When Rb2BeHfSe4 in Fddd is calculated with r²SCAN+rVV10, the electron DOS mass mde is 1.7 m0, the effective DOS Nc (T = 300 K) is 5.8e+19 cm⁻³, the gap to the next-higher conduction band is 0.00 eV, the hole eff. mass is 1.1 m0, the hole density-of-states effective mass is 1.5 m0 and the valence band effective density of states Nv at 300 K is 4.6e+19 cm⁻³.
When In7IrVO8 in F-43m is calculated with r²SCAN shifted to the HSE06 gap, the refractive index extrapolated to infinite wavelength is 2.37, the high-frequency dielectric constant is 5.61, the n(589 nm) is 2.52, the lowest photon energy with direct absorption coefficient α_dir ≥ 1 μm⁻¹ is 2.27 eV, the computed absorption onset energy minus bandgap is 0.49 eV and the lowest photon energy with direct absorption coefficient α_dir ≥ 10 μm⁻¹ is 3.34 eV.
We ran r2SCAN meta-GGA on Hf4AuC2Bi in P-6m2 and found that its 5d-projected local density of states at the Fermi level per eV per hafnium atom is 0.75, its 5d-projected local density of states at the Fermi level per eV per gold atom is 0.12, its 2p-projected local density of states at the Fermi level per eV per carbon atom is 0.14, its 6s-projected local density of states at the Fermi level per eV per bismuth atom is 0.015 and its 6p-projected local density of states at the Fermi level per eV per bismuth atom is 0.26.
We ran r2SCAN meta-GGA on Pd8CuSi2 in Immm and found that its real relative permittivity (n² − k²) at 633 nm is -9.0 and its imaginary relative permittivity (2nk) at 633 nm is 20.
When Ag2MnSnSe4 in I-42m (with the lattice vectors of Ag2CdSnSe4) is calculated with PBEsol+DMFT, the largest persistent d-electron local moment in the paramagnet is 4.575 μ_B and the largest equal-time local magnetic moment of any d shell is 4.614 μ_B.
We ran r2SCAN meta-GGA on La2Mn2O3Se2 in I4/mmm and found that its maximum on-site magnetic moment is 3.92 μ_B, its Js is 0.00 T and its energy change from FM to the most stable non-FM ordering is -172 meV per magnetic atom. When La2Mn2O3Se2 (I4/mmm) is measured, the ordered moment is 4.5 μB (tetragonal layered, for Mn, neutron powder diffraction).
We ran r²SCAN+rVV10 on C12H18O2S in C2 and found that its C 2p electron count per atom (filled states) is 3.0, its band center ε_2p − E_VBM of occupied C states is -4.48 eV, its H 1s electron count per atom (filled states) is 0.7, its band center ε_1s − E_VBM of occupied H states is -5.15 eV, its O 2p electron count per atom (filled states) is 4.8 and its band center ε_2p − E_VBM of occupied O states is -3.01 eV.
We ran r2SCAN meta-GGA on ScRh4Zn8 in I4/mmm and found that its imaginary dielectric function ε2 (interband only) at 3 eV is 12 and its imaginary dielectric function ε2 (interband only) at 5 eV is 6.5.
When 1T-HfS2 is calculated with HSE06 hybrid DFT, the computed Eg (direct) is 2.770 eV.
When Sb3AsS2Se4 in Cm is calculated with r²SCAN+SOC (remark: doubtful: it includes the strain energy of another functional's geometry), the formation energy per atom is -0.21 eV/atom.
We ran r2SCAN meta-GGA on Na3Ca2RhO6 in C2/m and found that its electron DOS mass mde is 18 m0, its effective DOS Nc (T = 300 K) is 2e+21 cm⁻³, its E(next same-spin CB) − E(lowest CB) is 0.00 eV, its hole eff. mass is 12 m0, its hole density-of-states effective mass is 18 m0 and its valence band effective density of states Nv at 300 K is 1.9e+21 cm⁻³.
We ran r2SCAN meta-GGA on the (101) surface plane of SrNiSi3 in I4mm (Sr termination above Si and Si) and found that its vacuum work function is 1.97 eV.
We ran r2SCAN meta-GGA on Sr2In3Ge in Pmm2 and found that its unscreened free-carrier plasma energy ħω_p is 3.29 eV, its minimum principal-axis bare plasma energy ħω_p,min is 2.79 eV, its lowest plasmon energy is 11.05 eV, its opaque-surface solar absorptance α_sol is 54 %, its visible light transmittance of a 10 nm film is 23 % and its width of the hyperbolic frequency range is 0.00 eV.
We ran r²SCAN+U on LaZnFe2O6 in Pm and found that its VB1–VB2 splitting in the spin channel of the VBM is 0.01 eV.
We ran HSE06 hybrid DFT on Ag2CdSnTe4 in I-42m and found that its computed minimum direct energy gap is 0.59 eV.
When NaAgPo in P4/nmm is calculated with r2SCAN meta-GGA, the r²SCAN bandgap excluding SOC is 0.11 eV.
When KCdRuCl6 in P312 is calculated with r²SCAN+rVV10 shifted to the HSE06 gap, the computed absorption onset energy minus bandgap is 0.13 eV, the lowest photon energy with direct absorption coefficient α_dir ≥ 10 μm⁻¹ is 3.33 eV, the α_dir(589 nm) is 0.26 per μm and the maximum theoretical PV efficiency for a 0.5-micrometer-thick absorber (direct absorption only) is 11.8 %.
When Sn on Mg's site in Ag2MgSnS4 in P-42m is calculated with HSE06 hybrid DFT (remark: further charges may be stable), the trap level Et − Ev (+2/+1) is 0.82 eV, the trap depth Ec − Et (+2/+1) is 0.78 eV, the trap level Et − Ev (+1/0) is 0.86 eV and the trap depth Ec − Et (+1/0) is 0.73 eV.
We ran r2SCAN meta-GGA on Cu2C3S3 in P-1 and found that its unit-cell parameter a is 3.884 Å, its b is 8.232 Å and its lattice constant c is 8.319 Å.
When NiCr3(PO4)4 in Pm is calculated with HSE06 hybrid DFT, the high-frequency dielectric constant is 4.02, the refractive index is 2.00, the birefringence is 0.242, the R (below Eg) is 0.112 and the electronic polarizability volume is 30.9 Å³ per formula unit.
We ran r²SCAN shifted to the HSE06 gap on NaBS2 in R-3c and found that its n(E ⊥ c) at 589 nm is 2.26 and its refractive index along the c axis at 589 nm is 1.82.
We ran HSE06 + spin-orbit coupling on mobile holes (h⁺) in Ba2GaSbO in P2_1/m and found that its peak thermoelectric power factor per relaxation time at 300 K is 8.8 ×10¹⁰ W/(m K² s), its peak thermoelectric power factor per relaxation time at 600 K is 18 ×10¹⁰ W/(m K² s) and its peak thermoelectric power factor per relaxation time at 900 K is 25 ×10¹⁰ W/(m K² s).
We ran r2SCAN meta-GGA on SrAu10Ge2 in Fmmm and found that its Ge quadrupolar coupling constant CQ (absolute value) is 19.0 MHz and its highest-frequency Ge NQR line is 2.95 MHz.
We ran r2SCAN meta-GGA on NaGaH3 in P2_1/c and found that its convex hull distance ΔE_hull is 8 meV/atom, its atomisation energy per atom is 2.36 eV/atom and its density is 2.24 g/cc.
We ran r²SCAN+U shifted to the HSE06 gap on Li2Fe2O(PO4)2F in P1 and found that its refractive index at 589 nm for light polarized at 38° to a is 2.16, its real part of the refractive index at 589 nm with the electric field 49° off the b axis is 2.56 and its principal index of refraction at λ = 589 nm with vibration direction 14° from c is 2.66.
When AgSbTe4 in Cmcm is calculated with rev-vdW-DF2, the formation energy per atom is 0.01 eV/atom.
We ran HSE06 + spin-orbit coupling on mobile holes (h⁺) in AgMg2AlSe4 in I-42m and found that its peak thermoelectric power factor per relaxation time at 300 K is 25 ×10¹⁰ W/(m K² s), its peak thermoelectric power factor per relaxation time at 600 K is 33 ×10¹⁰ W/(m K² s) and its peak thermoelectric power factor per relaxation time at 900 K is 36 ×10¹⁰ W/(m K² s).
When LiGaMo2O8 in P-1 is calculated with r2SCAN meta-GGA, the second-order elastic constant C45 is -4.3 GPa, the second-order elastic constant C46 is -4.9 GPa and the second-order elastic constant C56 is 2.7 GPa.
We ran r²SCAN + spin-orbit coupling on conduction electrons in NH6AsO4 in I-42d and found that its Seebeck coefficient S at T = 600 K and doping concentration 1e+18 cm⁻³ is -502 uV/K, its Seebeck coefficient S at T = 600 K and doping concentration 1e+19 cm⁻³ is -306 uV/K and its Seebeck coefficient S at T = 600 K and doping concentration 1e+20 cm⁻³ is -130 uV/K.
We ran r²SCAN+U on BaSrInWO6 in C2/c and found that its me*[100] is 1.9 m0 and its electron effective mass along the b axis is 2.4 m0.
We ran r2SCAN meta-GGA on Li2ZrF6 in C2/c and found that its modulus of rigidity (G) is 38.4 GPa, its Young's modulus is 98.6 GPa, its Poisson ratio (ν) is 0.28, its density is 3.98 g/cc, its bulk modulus is 73.9 GPa and its universal anisotropy factor AU is 1.2.
When the (10-14) surface plane of TlBiSe2 in R-3m is calculated with r2SCAN meta-GGA, the γ_surf is 0.24 J m⁻².